crystal & space group & functional & remark & result & experiment \\
\hline
Suzuki-type Na$_6$FeCl$_8$ & - & r2SCAN+U & the magnetic order is undecided & largest atomic moment 3.64 μB; magnetisation 0.00 T; lead of parallel spins over the best other order 0.0 meV per magnetic atom & - \\
CsMnAlF$_6$ & Imma, no. 74 & r2SCAN+U & - & largest atomic moment 4.23 μB; magnetisation 0.00 T; lead of parallel spins over the best other order -7 meV per magnetic atom & - \\
KBaNiO3 & P21/m & r2SCAN+U & - & largest atomic moment 1.79 μB; magnetisation 0.00 T; lead of parallel spins over the best other order -225 meV per magnetic atom & - \\
GdPtSi$_2$ & Immm, no. 71 & DFT (r2SCAN) & - & largest atomic moment 7.10 μB; magnetisation 0.00 T; size of the spin polarisation at Fermi level 0.0 %; lead of parallel spins over the best other order -7 meV per magnetic atom & - \\
UCoGa & P$\bar{6}$2m, no. 189 & DFT (r2SCAN) & - & largest atomic moment 1.81 μB; magnetisation 0.37 T; size of the spin polarisation at Fermi level 6 % & saturation moment per atom 0.2167 μB (spontaneous magnetization) \\
Sr$_4$Fe$_4$O$_{11}$ & P4/mmm, no. 123 & r2SCAN+U & - & largest atomic moment 3.80 μB; magnetisation 0.00 T; lead of parallel spins over the best other order -128 meV per magnetic atom & Sr4Fe4O11 (orthorhombic oxygen-vacancy-ordered perovskite, Cmmm): ordered moment 3.55 μB (powder, for Fe, neutron diffraction) \\
Li$_2$VO$_3$ & Fddd, no. 70 & r2SCAN+U & - & largest atomic moment 0.78 μB; magnetisation 0.00 T; lead of parallel spins over the best other order -8 meV per magnetic atom & - \\
NaMnSe$_2$ & Pm, no. 6 & r2SCAN+rVV10 & - & largest atomic moment 4.06 μB; magnetisation 0.00 T & - \\
Fe2Hf3Ta2O13 & C2/m & DFT-PBE & - & largest atomic moment 3.30 μB; magnetisation 0.00 T; size of the spin polarisation at Fermi level 0.0 % & - \\
Ba$_3$Mn$_4$Ni$_2$P$_6$ & P$\bar{3}$m1, no. 164 & DFT (r2SCAN) & - & largest atomic moment 3.79 μB; magnetisation 0.00 T; size of the spin polarisation at Fermi level 0.0 %; lead of parallel spins over the best other order -367 meV per magnetic atom & - \\
EuNiO2 & P4/mmm & DFT (r2SCAN) & - & largest atomic moment 6.38 μB; magnetisation 1.38 T; size of the spin polarisation at Fermi level 84 %; lead of parallel spins over the best other order -16 meV per magnetic atom & - \\
MnRuSi & Pnma, no. 62 & DFT (r2SCAN) & - & largest atomic moment 3.78 μB; magnetisation 0.00 T; size of the spin polarisation at Fermi level 0.0 %; lead of parallel spins over the best other order -99 meV per magnetic atom & - \\